C4SiTi6 (Cmcm, #63) | r²SCAN | resistivity times mean free path along worst axis 34.9 ×10⁻¹⁶ Ω m²
Li2MoO6Te (P2_1/c, #14), 300 K | r²SCAN | frequency below which heat is carried in 100 nm grains (50%) 52 cm-1 | frequency below which heat is carried in 100 nm grains (90%) 170 cm-1
Sc4InGaN2 (P-6m2) | r²SCAN | bulk modulus 113 GPa
magnesium carbonate (P321, #150) | r²SCAN | mean phonon frequency (Mg) 301 cm-1 | mean phonon frequency (C) 1036 cm-1 | mean phonon frequency (O) 545 cm-1
BaAg3Ge (I4mm) | r²SCAN | field gradient Vzz (Ba) -4.49 ×10²¹ V/m² | field gradient's asymmetry (Ba) 0.00 | quadrupole coupling size (Ba) 25.6 MHz | highest NQR line (Ba) 12.8 MHz | field gradient Vzz (Ge) 4.41 ×10²¹ V/m² | field gradient's asymmetry (Ge) 0.00
Ni3Y2 (Cmce, #64) | r²SCAN | absorption of a small sphere in water (400 to 700 nm) 16 μm²/μm³ | absorption of a small sphere in water (700 to 1350 nm) 4.4 μm²/μm³
orthorhombic SiP2 (Pbam), Ge on P's site, site 4h at 0.11 0.61 0.5, in the growth that favours it most | r2SCAN+rVV10 with HSE06 band edges (remark: further charges may be stable) | formation energy with Fermi level in mid gap 0.77 eV
FrSnP (P63mc) | HSE | calculated least direct gap 0.76 eV | calculated band gap with spin-orbit coupling 0.70 eV | calculated least direct gap with spin-orbit coupling 0.75 eV
Ni3Sn-type Pt3U | r²SCAN (remark: metallic, and in good metals electrons carry most of the heat) | bulk over shear modulus 4.83 | longitudinal sound speed 3.69 km/s | transverse sound speed 1.49 km/s | mean sound speed 1.68 km/s | Debye temperature 192 K | minimum lattice thermal conductivity 0.54 W/(m K) [observed: Debye temperature 217 K (single crystal, from elastic constants, from ultrasonic sound velocities)]
S3Se3Te2Zn8 (P3m1, #156), neutral S monovacancy (site 2 of 3), 48-site supercell | r²SCAN | mean outward shift of the defect site's first shell of neighbours -0.212 Å | largest shift of a host atom 0.742 Å
FIrS (P3m1, #156) | r2SCAN with spin–orbit coupling (remark: The undoped crystal's own electrons and holes change the coefficient by 10 μV/K or more up to 10¹⁸ per cm³ at 900 K, and the second set's often at heavier doping and lower temperature too. Those values hang on the gap, and on giving electrons and holes the same relaxation time. r2SCAN usually makes a gap too narrow. HSE06 gives these bands a gap of 1.90 eV) | undoped Seebeck coefficient (600 K) 86 μV/K | undoped Seebeck coefficient (900 K) 22 μV/K
Hf4N6Zr (Cmcm, #63) | r²SCAN | nearest neighbours (Hf–N) 2.08 Å | nearest neighbours (Zr–N) 2.21 Å
Nb2PdTi (P4mm, #99) | r²SCAN | field gradient Vzz (Ti) 1.03 ×10²¹ V/m² | field gradient's asymmetry (Ti) 0.00 | quadrupole coupling size (Ti) 6.16 MHz | highest NQR line (Ti) 1.32 MHz | field gradient Vzz (Pd) -8.60 ×10²¹ V/m² | field gradient's asymmetry (Pd) 0.00
C8H12N2O3 (P21) | r2SCAN+rVV10 | distance to the next valence band 0.03 eV
La4ScTe5 (R-3m, #166) | r2SCAN+rVV10 | shear modulus 25.4 GPa | Young's modulus 66.9 GPa | Poisson ratio 0.32 | density 6.45 g/cm³ | hydrostatic bulk modulus 61.9 GPa | universal anisotropy index 5.5
ScPtGa2 (Cmcm) | r²SCAN | mean interband ε2 from 800 to 2500 nm 26
AlBa2SbTe5 (Cmc2_1, #36) | r2SCAN+rVV10 | electrons per atom (filled shells, Ba 5p) 6.0 | band centre from the valence band top (filled shells, Ba 5p) -13.16 eV | electrons per atom (filled shells, Al 3p) 1.8 | electrons per atom (filled shells, Sb 5s) 1.9 | band centre from the valence band top (filled shells, Sb 5s) -8.46 eV | electrons per atom (filled shells, Sb 5p) 2.6
MgMn2(PO4)2F2 (P-1) | HSE | free path beyond which half of the heat is carried at 300 K by the Boltzmann equation in HSE06 11.4 nm | share of the heat-carrying phonons' scattering that is by four-phonon collisions at 300 K by the Boltzmann equation in HSE06 13.7 %
AgF8Ni2Zn (C2/m, #12), 600 K | r2SCAN+U | lattice thermal conductivity 2.4 W/(m K) | isotopically pure lattice thermal conductivity 2.4 W/(m K) | lattice thermal conductivity in 100 nm grains 2.2 W/(m K) | lattice thermal diffusivity 0.73 mm²/s | isochoric heat capacity 3.29 MJ/(m³ K) | heat capacity weighted anharmonic linewidth percent of frequency 8.0
Cu2InIrO6 (C2/c, #15) | r²SCAN | calculated band gap with spin-orbit coupling 0.00 eV
AcBr6Rb3 (P2_1/c, #14) | r2SCAN+rVV10 | electrons per atom (filled shells, Rb 4p) 6.0 | band centre from the valence band top (filled shells, Rb 4p) -8.78 eV | electrons per atom (filled shells, Ac 6d) 1.6 | electrons per atom (filled shells, Ac 5f) 0.4 | band centre from the valence band top (filled shells, Ac 5f) -0.46 eV | electrons per atom (filled shells, Br 4p) 5.6
NiSnF4 (C2) | r2SCAN+U+rVV10 | layer ionisation energy 6.53 eV | layer electron affinity 2.13 eV | layer net moment 0.00 μB per formula unit | layer thickness between outermost nuclei 4.85 Å | layer spacing in the crystal 6.20 Å | shortest contact between layers 2.54 Å
MgRh2W (P4/mmm, #123) | r²SCAN | formation energy -0.33 eV/atom
GdO12P4Tl (C2/c, #15), 155Gd Mössbauer resonance | r²SCAN | isomer shift against a source in SmPd3 (Gd) 0.61 mm/s | quadrupole coupling (Gd) -1.59 mm/s | field gradient Vzz (Gd) -3.61 ×10²¹ V/m² | field gradient's asymmetry (Gd) 0.50
Cd2Pd (I4/mcm, #140) | mBEEF (remark: doubtful: it includes the strain energy of another functional's geometry) | formation energy -0.28 eV/atom
La2OScSn (P4/mmm, #123) | r²SCAN | formation energy -1.64 eV/atom
BrI4Rb5 (I4/mmm, #139) | r2SCAN+rVV10 | energy above hull 8 meV/atom | cohesive energy 2.90 eV/atom | density 3.58 g/cm³ | formation energy with spin-orbit coupling -1.745 eV/atom
Sn2AsS (R-3m) | r²SCAN | mean interband ε2 from 800 to 2500 nm 3.7
CsRe3Se4Br2 (P21/c) | r2SCAN with spin–orbit coupling | valence spin splitting 0.00 meV | valence spin splitting coefficient α 0.00 eV Å | conduction spin splitting 0.00 meV | conduction spin splitting coefficient α 0.00 eV Å
Zr2NbMn9 (R-3m) | r²SCAN | shear modulus 68.0 GPa | Young's modulus 160 GPa | Poisson ratio 0.18 | density 6.83 g/cm³ | hydrostatic bulk modulus 83.2 GPa | universal anisotropy index 0.03
TaVW3 (Cmcm, #63) | r²SCAN | absorption of a small sphere in water (400 to 700 nm) 11 μm²/μm³ | absorption of a small sphere in water (700 to 1350 nm) 4.4 μm²/μm³
Bi4Cu3O14V2 (P-1, #2) | r²SCAN | hole mass (along c) 4.1 m_e